| formula | symmetry | case | theory | calculated energy band gap [eV] | experiment |
|---|---|---|---|---|---|
| AlB12C6N10 | Amm2 | - | HSE06 | 0.00 | - |
| SrAuZn | Imma | - | revTPSS | 0.00 | - |
| NaY(IO3)4 | Cc | - | HSE06 | 4.61 | - |
| half-Heusler TiPtSn | F-43m | - | HSE06 | 1.31 | - |
| AlGaP2O8 | C2 | - | AM05 | 5.16 | - |
| NbCo2Ga | I4/mmm | - | HSE06 | 0.00 | - |
| Ac2Ta2O7Cl2 | C2/m | - | HSE06 | 4.43 | - |
| BeCdSe2 | Pmn21 | (100) surface, 9.7 Å film | r²SCAN+SOC | 2.47 | - |
| Li3BN2 (lithium boron nitride) | P2_1/c | - | r2SCAN | 4.00 | - |
| Ru2GeSi | Pmma | - | r2SCAN | 0.00 | RuSi0.5Ge0.5 (alloy, P213): band gap = 0.2 eV (electrical transport) |
| MgCdZnO3 | P3m1 | - | r2SCAN | 0.99 | - |
| AlB2-type ScZn2 | - | (0001) in-plane biaxial strain of -3%, no out-of-plane cell relaxation | HSE06 | 0.00 | - |